First-principles data

With PBEsol+DMFT, we obtain for Pd2AgGe in P4/mmm, #123 (remark: doubtful: the k-mesh, or the interpolation on it, may be too coarse) an electronic heat capacity coefficient of 6.892 mJ/(mol K²). With r2SCAN+rVV10, we obtain for Sn6PSe3S2 in C2/m an E above hull of 73 meV/atom, an atomization energy per atom of 3.57 eV per atom, a density of states at the Fermi energy of 0.27 per eV per atom, a γ_band of 7.8 mJ/(mol K²), a volumetric mass density of 5.83 g/cm3 and a formation energy per atom including spin-orbit coupling of -0.341 eV per atom. With r2SCAN, harmonic, we obtain for Rb2Pb4O7 in P-1, #2 (element: Rb) an upper edge divided by lower edge of the lowest-frequency gap in the r2SCAN phonon spectrum (set to 1 without a gap) of 1.06, an E_ZPE (r2SCAN) of 44.3 meV/atom, a vibrational contribution to the entropy at 298 K using the r²SCAN functional of 403 J/(mol K), a r2SCAN Rb-projected mean phonon frequency ⟨ω⟩ of 88 cm^-1, a Rb-sublattice mean force constant at the r2SCAN level of 44 N/m and a r2SCAN rms vibrational amplitude of Rb per Cartesian direction at 0 K of 0.0511 Å. Calculations on PdAu4 in Immm, #71 with PBEsol+DMFT yield an electronic heat capacity coefficient of 3.945 mJ/(mol K²). With r2SCAN+rVV10, we obtain for Co2SeS3 in P-3m1, #164 an E above hull of 116 meV/atom, an atomization energy per atom of 4.01 eV per atom, a density of states at the Fermi energy of 0.72 per eV per atom, a γ_band of 10.14 mJ/(mol K²) and a volumetric mass density of 5.19 g/cm3. With r2SCAN, we obtain for crystalline CoSn2 a (V_compound − V_elements)/V_elements of -17.8 %, a ΔHf of 7.44 kJ/mol, an energy relative to competing phases of 9.9 kJ/mol, a tensile modulus of 160 GPa, a bulk modulus of 116 GPa and an elastic shear modulus of 63 GPa. With r2SCAN, we obtain for V3Ge in P4/mmm, #123 an E above hull of 80 meV/atom, an atomization energy per atom of 4.78 eV per atom, a density of states at the Fermi energy of 0.90 per eV per atom, a γ_band of 8.48 mJ/(mol K²) and a volumetric mass density of 6.97 g/cm3. As measured, V3Ge (Pm-3n) has a Sommerfeld coefficient of 32.32 mJ/(mol K²) (by relaxation calorimetry, on a polycrystal). Calculations on melt-quenched amorphous Ge31Sb16As11Se42 with r2SCAN+rVV10 (remark: a learned potential made the glass) yield a phonon entropy Sph (T = 300 K) of 4.91 k_B per atom and a zero-point energy (ZPE) of 25.9 meV/atom. Calculations on Sr3Al2Sn3 in Cmcm, #63 with r2SCAN yield an E above hull of 43 meV/atom, an atomization energy per atom of 3.35 eV per atom, a density of states at the Fermi energy of 0.19 per eV per atom, a γ_band of 3.60 mJ/(mol K²), a volumetric mass density of 4.70 g/cm3 and a formation energy per atom including spin-orbit coupling of -0.554 eV per atom. With r2SCAN, we obtain for Pd3CuS in P21, #4 an E above hull of 102 meV/atom, an atomization energy per atom of 3.98 eV per atom, a density of states at the Fermi energy of 0.51 per eV per atom, a γ_band of 6.05 mJ/(mol K²) and a volumetric mass density of 9.22 g/cm3. With r2SCAN, we obtain for Y2Co2SnGeC in Cm, #8 an E above hull of 41 meV/atom, an atomization energy per atom of 5.16 eV per atom, a density of states at the Fermi energy of 0.46 per eV per atom, a γ_band of 7.56 mJ/(mol K²), a volumetric mass density of 6.83 g/cm3 and a formation energy per atom including spin-orbit coupling of -0.521 eV per atom. With r2SCAN, we obtain for Sr2Ir5Ge4 in Fmmm, #69 an E above hull of 67 meV/atom, an atomization energy per atom of 5.56 eV per atom, a density of states at the Fermi energy of 0.38 per eV per atom, a γ_band of 9.8 mJ/(mol K²), a volumetric mass density of 11.3 g/cm3 and a formation energy per atom including spin-orbit coupling of -0.564 eV per atom.